Within MACE-MPA-0 (machine-learned potential), cubic K3Bi (space group Fm-3m) is found to have a V/N of 40 Å3/atom. As measured, K3Bi (P63/mmc) has a volume of 45.17 Å³/atom (diffraction).
NaNb3O8 (space group Pm-3m) was studied in r²SCAN, where its V/N equals 10 Å3/atom. When NaNb3O8 (Pmmn) is measured, the volume is 14.05 Å³/atom (diffraction).